DFT results

Rb₂CaV₂O₇ in P2₁/c, monoclinic / r2SCAN + spin-orbit coupling / r2SCAN gap with the coupling: 3.91 eV
MnCoGa₂ in P4/mmm, tetragonal / r²SCAN / plasma frequency: 3.19 eV / rms Fermi velocity: 4.25 ×10⁵ m/s / resistivity times mean free path: 21.2 ×10⁻¹⁶ Ω m² / lowest plasma frequency: 2.32 eV / highest plasma frequency: 3.55 eV
niobium diantimonide in C2/m, monoclinic / r2SCAN + spin-orbit coupling (remark: The undoped crystal's own electrons and holes change the coefficient by 10 μV/K or more up to 10²⁰ per cm³ at 300 K, up to 10²¹ at 600 K and up to 10²¹ at 900 K, and the second set's often at heavier doping and lower temperature too. Those values, of which some even have their sign reversed, hang on the overlap, and on giving electrons and holes the same relaxation time. HSE06 gives these bands no gap) / undoped Seebeck coefficient with scattering by density of states (300 K): -32 μV/K / undoped Seebeck coefficient with scattering by density of states (600 K): -37 μV/K / undoped Seebeck coefficient with scattering by density of states (900 K): -30 μV/K
copper in R3̄m, rhombohedral / GGA-PBEsol / volume: 11 Å³/atom; vs measured: Cu (Fm-3m): volume 11.81 Å³/atom (diffraction)
Ca₂GaSbSe₅ in Cmc2₁, orthorhombic / r2SCAN+rVV10 / vibrational free energy (50 K): 24 meV/atom / vibrational free energy (100 K): 19 meV/atom / vibrational free energy (200 K): -5 meV/atom / vibrational free energy (298 K): -40 meV/atom / vibrational free energy (600 K): -192 meV/atom / vibrational free energy (1000 K): -452 meV/atom
cubic gallium nitride (110) grown on gallium borate (101̄1) / r2SCAN+rVV10 with HSE06 band edges / valence offset (film less substrate): 1.92 eV / conduction offset (film less substrate): -1.38 eV
RaPH in R3m / HSE / calculated least direct gap: 1.98 eV / calculated band gap with spin-orbit coupling: 1.61 eV / calculated least direct gap with spin-orbit coupling: 1.78 eV
Rb₄Fe₂S₅ (011̄) in P1̄, triclinic, Rb termination above 2 Rb, from the bulk band edges / HSE / surface electron affinity: 1.7 eV
C₅H₃N₃O₂ in P2₁/c, monoclinic / r2SCAN+rVV10 / volume: 10 Å³/atom; vs measured: volume 10.40 Å³/atom (150 K, diffraction)
hexagonal gallium(III) sulfide, Bi substituting for S (site 3 of 3), 1 in every 18 substituted / DFT-LDA (remark: doubtful: it includes the strain energy of another functional's geometry) / substitution energy: 2.2 eV
MgCuAu₆ in P4/mmm, tetragonal / r²SCAN / reflectance (450 nm): 48 % / reflectance (550 nm): 54 % / reflectance (633 nm): 84 % / reflectance (650 nm): 86 %
K2Y2Se3 in R-3m / r2SCAN+rVV10 / shear modulus: 9 GPa / Young's modulus: 23 GPa
CaWSeO₃ in P1, triclinic / GGA-PBEsol / elastic Debye temperature: 248.8 K
Pb₄Sn₃S₆Se in Cm, monoclinic / GGA-PBEsol / energy of formation: -0.5 eV/atom
monoclinic cupric oxide in C2/c, monoclinic, double counting: following, bands: r2scan, kelvin: 600 / r2SCAN+DMFT at 600 K / magnetic ions' share of the states at the poorer edge of the gap by DMFT, taken as 0 if there is no gap or a wide band sets it: 57 %
ZrCo2SiC in Cmcm / r²SCAN / quadrupole coupling size (Co): 37.0 MHz / highest NQR line (Co): 7.93 MHz / field gradient Vzz (Si): 2.64 ×10²¹ V/m² / field gradient's asymmetry (Si): 0.00 / field gradient Vzz (C): -1.73 ×10²¹ V/m² / field gradient's asymmetry (C): 0.88
BaLaBiO₄ in Imma, orthorhombic / r²SCAN / mean Bader basin volume (Ba): 29.7 Å³ / mean Bader basin volume (La): 19.5 Å³ / mean Bader basin volume (Bi): 19.4 Å³ / mean Bader basin volume (O): 17.9 Å³
BiCu₂Te₂ in P6₃/mmc, hexagonal / r2SCAN+rVV10 / interband ε2 (3 eV): 13 / interband ε2 (5 eV): 8.9
hafnium oxide in Pca2₁, orthorhombic, Ta–Sc complex (Ta_Hf–Sc_Hf) / HSE (remark: some electrons of Sc_Hf–Ta_Hf(-4) may be the host's own) / transition level above valence band (-2/-4): 5.43 eV / transition level below conduction band (-2/-4): 0.66 eV
HfZr2C2 in Immm / r²SCAN / elastic constant (C11): 379 GPa / elastic constant (C12): 80.8 GPa / elastic constant (C13): 84.9 GPa / elastic constant (C22): 382 GPa / elastic constant (C23): 73.2 GPa / elastic constant (C33): 313 GPa
Ba3CaSb2O9 in C2/c / r²SCAN / mean Bader charge (Ba): 1.62 e / mean Bader charge (Ca): 1.59 e / mean Bader charge (Sb): 2.97 e / mean Bader charge (O): -1.38 e
HoBi2O4Cl in P4/mmm / r²SCAN / highest phonon frequency: 596 cm-1 / mean phonon frequency: 261 cm-1 / Debye temperature of the mean phonon frequency: 500 K / widest phonon gap: 0 cm-1 / zero point energy: 48.5 meV/atom / isochoric specific heat at 298 K: 0.249 J/(g K)
Cu6Au5In in Cmmm / r²SCAN / plasma frequency: 7.59 eV / rms Fermi velocity: 10.7 ×10⁵ m/s / resistivity times mean free path: 9.40 ×10⁻¹⁶ Ω m² / lowest plasma frequency: 7.35 eV / highest plasma frequency: 7.72 eV / resistivity times mean free path along best axis: 9.05 ×10⁻¹⁶ Ω m²
Sc₄HfAg₃ in P4/mmm, tetragonal / r²SCAN / resistivity times mean free path along worst axis: 27.9 ×10⁻¹⁶ Ω m²